Calculations on rhombohedral BaCo2V2O8 (space group R-3, no. 148) with r2SCAN+U shifted to the HSE06 gap yield an onset of direct absorption at 1 per μm of 3.67 eV, a calculated onset above band gap of 0.10 eV, an onset of direct absorption at 10 per μm of 4.06 eV, a direct absorption at 589 nm of 0.00 per μm and an efficiency of an ideal solar cell 0.5 μm thick by direct absorption of 0.6 %.
With r2SCAN, we obtain for orthorhombic Ni2TaSi (space group Pmn21, no. 31) a volume of 12.5 Å³/atom.
Calculations on tetragonal Mn2Fe5Al (space group I4/mmm, no. 139) with r2SCAN yield a site moments (Al) of -0.14 μB.
With GW (G0W0@PBE), we obtain for cubic CsH (space group Pm-3m, no. 221) (under biaxial strain of +3% in the (111) plane, other dimensions fixed) a calculated smallest direct gap of 4.457 eV. As measured, CsH (Fm-3m) has a band gap of 4.4 eV (at zero pressure).
With r2SCAN+rVV10 shifted to the HSE06 gap, we obtain for triclinic C4H7CdN3O6S (space group P-1, no. 2) a refractive index at long wavelengths of 1.72, an electronic permittivity of 2.96, a refractive index at 589 nm of 1.75, a birefringence at long wavelengths of 0.185, a birefringence at 589 nm of 0.205 and a Abbe number of 33.
Calculations on YB2C2 (space group I4/mcm) with r2SCAN yield a shear modulus of 123 GPa, a Young's modulus of 302 GPa, a Poisson ratio of 0.23, a density of 4.37 g/cm³, a hydrostatic bulk modulus of 161 GPa and a universal anisotropy index of 1.2. In the lab, YB2C2 (P4/mbm) shows a shear modulus of 87 GPa (polycrystal), a Young's modulus of 207 GPa (polycrystal) and a bulk modulus of 116 GPa (polycrystal).
Calculations on monoclinic Zn2MnSe3 (space group Cc, no. 9) (temp. 300 K) with r2SCAN yield a lattice thermal conductivity of 11 W/(m K), an isotopically pure lattice thermal conductivity of 12 W/(m K), a lattice thermal conductivity in 100 nm grains of 5.1 W/(m K), a lattice thermal diffusivity of 6.9 mm²/s, an isochoric heat capacity of 1.67 MJ/(m³ K) and a heat capacity weighted anharmonic linewidth percent of frequency of 1.1.
Calculations on monoclinic CaWO4 (space group P2/c, no. 13) with r2SCAN yield a hydrostatic bulk modulus of 68.2 GPa. Experiment gives CaWO4 (tetragonal, I41/a) a bulk modulus of 80.54 GPa (293 K, adiabatic, Hill average of single-crystal elastic constants).
Calculations on cubic Y12Ni6In (space group Im-3, no. 204) with r2SCAN yield a bulk modulus of 60 GPa.
Calculations on trigonal AgPtSbO6 (space group P-31c, no. 163) with r2SCAN yield a mean spins with what they induce (Ag) of 1.04 μB.
Calculations on a P-6m2 NbN(10-10) contact on Pm-3m UO3(100) with r2SCAN+rVV10 with HSE06 band edges (remark: this method failed a lab check: a barrier's change between two metals on one substrate) yield an electron barrier of 0.34 eV and a hole barrier of 2.00 eV.
Calculations on monoclinic Y(CN2)F (space group P21/m, no. 11) with r2SCAN yield a distance to the next valence band of 0.04 eV.
Calculations on AgTlS (space group P4/nmm) with LDA (remark: doubtful: the gap is so narrow that the bands may be inverted) yield a hole mass (harmonic mean over directions) of 0.567 m_e.
Calculations on tetragonal ZnAl2Se4 (space group I-42m, no. 121) (+2% biaxial strain parallel to (110)) with PET-MAD-S 1.6+D3(BJ) (machine-learned potential) (remark: without LO-TO splitting) yield a highest zone-center phonon frequency of 409 cm-1.
Calculations on monoclinic Fe2Ni6Ir (space group C2/m, no. 12) with r2SCAN yield a states at the Fermi level of 0.78 per eV per atom.
With HSE06 + SOC, we obtain for conduction electrons in trigonal SrCaMg2Sn2 (space group P3m1, no. 156) a Seebeck coefficient at 600 K (doping 1e+18 per cm³) of -41 μV/K, a Seebeck coefficient at 600 K (doping 1e+19 per cm³) of -42 μV/K, a Seebeck coefficient at 600 K (doping 1e+20 per cm³) of -47 μV/K and a Seebeck coefficient at 600 K (doping 1e+21 per cm³) of -42 μV/K.
With r2SCAN, we obtain for NaC2O3N2H3 (space group P21/m) a strongest infrared line of 3153 cm-1, a strongest infrared line's intensity of 5382 km/mol, a total infrared intensity of 10025 km/mol and a highest polar longitudinal frequency of 3260 cm-1.
Calculations on orthorhombic DyNiSi2 (space group Cmcm, no. 63) with r2SCAN yield a states at the Fermi level per eV per atom of its element (Dy 5d) of 0.48, a states at the Fermi level per eV per atom of its element (Ni 3d) of 0.32 and a states at the Fermi level per eV per atom of its element (Si 3p) of 0.19.
With rVV10, we obtain for monoclinic Nb4C2SeSTe2 (space group Cm, no. 8) a volume of 18.7 Å³/atom.
With r2SCAN, we obtain for monoclinic MnZrS3 (space group P21/m, no. 11) a rms displacement at 298 K (Mn, a) of 0.095 Å, a rms displacement at 298 K (Mn, b) of 0.100 Å, a rms displacement at 298 K (Mn, c) of 0.103 Å, a rms displacement at 298 K (Zr, a) of 0.075 Å, a rms displacement at 298 K (Zr, b) of 0.065 Å and a rms displacement at 298 K (Zr, c) of 0.071 Å.
Calculations on tetragonal Cs4AmO5 (space group I4, no. 79) with r2SCAN yield a field gradient Vzz (Cs) of 12.6 ×10²¹ V/m², a field gradient's asymmetry (Cs) of 0.96, a quadrupole coupling size (Cs) of 1.04 MHz and a highest NQR line (Cs) of 0.201 MHz.
With HSE06, we obtain for sulfur substituting for oxygen in O63.64Zr18.18Al18.18 glass (site average) (remark: this method missed its lab check; a learned potential made the glass; only 1 of 6 sites gave a value) a vertical level above valence band (charge 0 to -1) of 5.33 eV, a vertical level below conduction band (charge 0 to -1) of 0.22 eV, a vertical level above valence band (charge -1 to 0) of 3.44 eV and a vertical level below conduction band (charge -1 to 0) of 2.10 eV.
With r2SCAN, we obtain for Ca2ZnIn8 (space group P4/mmm) a width of hyperbolic range of 0.00 eV and a mean interband ε2 from 800 to 2500 nm of 67.
Calculations on fluorine substituting for selenium in rhombohedral HgGa4As4Se (space group R3m, no. 160) with r2SCAN+rVV10 with HSE06 band edges yield a transition level above valence band (+1/-1) of 0.57 eV and a transition level below conduction band (+1/-1) of 0.42 eV.
Calculations on the (11-20) surface of Ag2GaAl4 (space group R-3m) (4.5 Å film) with SevenNet-0 (machine-learned potential) yield a surface energy of 0.77 J/m2.
Calculations on ZrIn2 (space group Cmmm) with r2SCAN yield a field gradient Vzz (Zr) of 3.00 ×10²¹ V/m², a field gradient's asymmetry (Zr) of 0.60, a quadrupole coupling size (Zr) of 12.8 MHz and a highest NQR line (Zr) of 3.61 MHz.
Calculations on monoclinic NaSrVO4 (space group P21/c, no. 14) with HSE06 yield a calculated band gap of 5.44 eV.
Calculations on Cs3Bi2PuTe6 (space group C2/m) with r2SCAN+rVV10 yield a site moments (Pu) of 4.98 μB.
With r2SCAN, we obtain for non-crystalline W80Si20 (remark: a learned potential made the glass) a density of 16.251 g/cm³, a mean coordination of 12.443, a mean bond length of 2.821 Å and a formation energy of 0.229 eV/atom.
Calculations on the (11-20) face of rhombohedral SrLaPTe (space group R3m, no. 160) with r2SCAN yield an adsorption energy of whole H2 in r2SCAN of -0.18 eV.
With r2SCAN, we obtain for orthorhombic LaCu3Ga2 (space group Cmmm, no. 65) an elastic constant (C11) of 163 GPa, an elastic constant (C12) of 73.8 GPa, an elastic constant (C13) of 53.7 GPa, an elastic constant (C22) of 157 GPa, an elastic constant (C23) of 79.3 GPa and an elastic constant (C33) of 192 GPa.
With r2SCAN, we obtain for Mo2C on BP(110) an interface energy of 1.38 J/m².